Simulation summary

## W2CrMn3 (No. 166)
r2SCAN results
EFG tensor eigenvalue V_zz for Mn: -2.28 ×10²¹ V/m²
(V_xx − V_yy)/V_zz at the Mn site: 0.68
magnitude of C_Q(Mn): 18.2 MHz
highest ν_NQR(Mn): 5.06 MHz

## CuMnSn2Te5 (Cmc21)
r²SCAN+rVV10 results
magnitude of C_Q(Mn): 12.6 MHz
highest ν_NQR(Mn): 3.77 MHz

## Ruddlesden-Popper BaLa2Fe2O7, double counting: following, bands: pbesol, kelvin: 600
PBEsol+DMFT at 600 K, paramagnetic results
energy gap from paramagnetic DMFT: 1.7 eV
largest persistent on-site moment along one axis in the paramagnetic DMFT solution: 4.64 μ_B
largest DMFT instantaneous on-site magnetic moment (z component): 4.672 μ_B

## SmIrIn (No. 189)
r2SCAN results
imaginary part of the dielectric constant due to interband transitions at 0.5 eV: 72
imaginary part of the dielectric constant due to interband transitions at 0.75 eV: 64
imaginary part of the dielectric constant due to interband transitions at 1 eV: 38
imaginary part of the dielectric constant due to interband transitions at 1.25 eV: 26
imaginary part of the dielectric constant due to interband transitions at 1.5 eV: 23
imaginary part of the dielectric constant due to interband transitions at 2 eV: 15

## Lu5Ga3O (I4/mcm)
r2SCAN results
EFG tensor eigenvalue V_zz for O: 0.45 ×10²¹ V/m²
(V_xx − V_yy)/V_zz at the O site: 0.00
magnitude of C_Q(O): 0.276 MHz
highest ν_NQR(O): 0.083 MHz

## Cs2TlTaO4 (No. 44)
r2SCAN results
effective mass of electrons: 1.00 mₑ

## RuPd4CoSi3 (Amm2)
PBEsol results
D(E) averaged from about 0.2 eV below to about 0.2 eV above E_F: 0.716 states/eV per atom
modulus of rigidity (Hill average): 41.15 GPa
Hill-averaged Young's modulus: 115.8 GPa
Poisson's ratio from the Hill-averaged bulk and shear moduli: 0.407
polycrystalline longitudinal elastic wave velocity v_l: 5.311 km s⁻¹
polycrystalline transverse sound velocity: 2.103 km s⁻¹

## cubic GaP(110) grown on cubic Ca3BiN(110)
r²SCAN+rVV10 results
work of separation: 0.67 J/m2
shortest interatomic distance across the interface: 2.73 Å
interface dipole barrier: 2.06 eV

## Li2CaGeO4 (No. 121), Na(Ca) center
r²SCAN with HSE06 band edges results
remark: further charges may be stable
photoluminescence linewidth at 300 K for recombination of a conduction-band electron with the defect in charge state 0: 0.70 eV

## Ba3O2S (No. 164)
r2SCAN results
atomic volume: 24.7 A^3/atom

## GaTaO4 (No. 12)
r2SCAN results
energy above hull (E_hull): 11 meV/atom
cohesive energy E_c: 6.37 eV atom⁻¹
mass per unit volume: 7.01 g/cm3
formation energy with SOC: -2.673 eV atom⁻¹

## CaVO2 (No. 12)
PBEsol results
atomic volume: 11.1 A^3/atom

## Hf2ZrNiPd3As4 (No. 6)
r2SCAN results
average QTAIM charge of Hf: 1.73 e
average QTAIM charge of Zr: 1.64 e
average QTAIM charge of Ni: -0.18 e
average QTAIM charge of Pd: -0.46 e
average QTAIM charge of As: -0.89 e

## BOS (P1)
r²SCAN+rVV10 results
C24: 2.0 GPa
C25: 0.8 GPa
C26: -1.2 GPa
C34: 7.4 GPa
C35: 0.6 GPa
C36: -0.5 GPa

## Sr2CoTaO6 (No. 225), N(O) center, at the chemical potential limit most favorable to the defect
r²SCAN with HSE06 band edges results
energy of formation for net charge -1 with the electron chemical potential at the VBM: 5.32 eV

## TeSO4 (No. 46), conduction electrons
r²SCAN + spin-orbit coupling results
S at carrier concentration 1e+18 cm⁻³ and T = 600 K: -695 uV/K
S at carrier concentration 1e+19 cm⁻³ and T = 600 K: -496 uV/K
S at carrier concentration 1e+20 cm⁻³ and T = 600 K: -299 uV/K
S at carrier concentration 1e+21 cm⁻³ and T = 600 K: -115 uV/K

## Bi24RhAs7S48 (No. 1)
r²SCAN+rVV10 results
atomic volume: 25.2 A^3/atom

## CsV3F9 (No. 191)
r²SCAN+U results
unscreened intraband plasma energy: 1.15 eV
smallest eigenvalue of the unscreened plasma frequency tensor: 0.64 eV
lowest-energy plasmon: 1.12 eV
threshold photon energy ħω_ib for interband absorption: 5.40 eV
transparency bandwidth above the plasmon resonance: 4.28 eV
α_s (opaque sample): 91 %

## P63/mmc Mo2GaC(0001) on Fd-3m CoCr2O4(111)
r²SCAN+rVV10 results
remark: this method failed a lab check: work of separation
work of separation: 2.53 J/m2

## YMgAu2Ga2 (No. 164)
r2SCAN results
density of states at the Fermi level with spin-orbit coupling: 0.44 per eV per atom

## Ba2CuF6 (No. 64)
HSE06 results
optical permittivity ε_opt: 2.46
refractive index: 1.57
birefringence: 0.016
electronic zero-frequency reflectivity R(0): 0.049
electronic dipole polarizability: 10.7 Å³ per formula unit

## Ag2MoO4 (Fd-3m)
HSEsol results
calculated band gap: 3.52 eV
expt.: optical gap = 3.38 eV (the highest of five samples, the lowest being 3.30 eV, at an unstated temperature, by diffuse reflectance, on a powder)

## CaMnO2Cl (No. 12)
r²SCAN+U results
m_e* along b: 0.46 mₑ
effective mass of electrons at an angle of 4° to the crystallographic a axis: 3.5 mₑ
conduction-band effective mass at 4° from the normal to the (001) plane: 20 mₑ

## LiBaMnS3 (No. 11)
r2SCAN results
effective mass of electrons: 1.10 mₑ

## C15H11ClO (No. 2)
r²SCAN+rVV10 results
bulk-to-shear modulus ratio: 2.39
longitudinal elastic wave velocity (v_l): 3.67 km s⁻¹
speed of sound (transverse waves): 1.90 km s⁻¹
Debye velocity: 2.13 km s⁻¹
θ_D: 296 K
minimum lattice thermal conductivity: 0.91 W/mK

## monoclinic ZrO2 (No. 14), Vac(O)-N(O) complex
HSE06 results
remark: the host may rearrange around N_O–v_O(+7); N_O–v_O(+7) may not be converged
total magnetisation (charge state +7): 0 μ_B

## Sc6FeGe2 (No. 189)
r2SCAN results
lightness (L*): 73
color coordinate a*: -2
yellowness (b*): 1
CIELAB chroma: 2

## SrCa2Sn3Te6 (No. 12)
r²SCAN+rVV10 results
minimum Sn–Te interatomic distance: 3.12 Å
minimum Ca–Te interatomic distance: 3.18 Å
minimum Sr–Te interatomic distance: 3.27 Å

## orthorhombic ScGe2(010) grown on tetragonal Cu2ZnGeSe4(001)
r²SCAN+rVV10 results
shortest interatomic distance across the interface: 2.62 Å
interface dipole barrier: -1.39 eV

## RbNa2VO4 (No. 121)
HSE06 results
calculated direct gap E_g^dir: 5.52 eV
calculated energy gap including spin-orbit interaction: 5.49 eV

## Tl2BiP2S7 (No. 15)
vdW-DF-cx results
formation energy per atom: -0.40 eV atom⁻¹

## Rb2AgFeF6 (No. 225)
r²SCAN+U results
⟨V_Bader⟩(Rb): 24.8 Å^3
⟨V_Bader⟩(Ag): 18.2 Å^3
⟨V_Bader⟩(Fe): 7.2 Å^3
⟨V_Bader⟩(F): 14.6 Å^3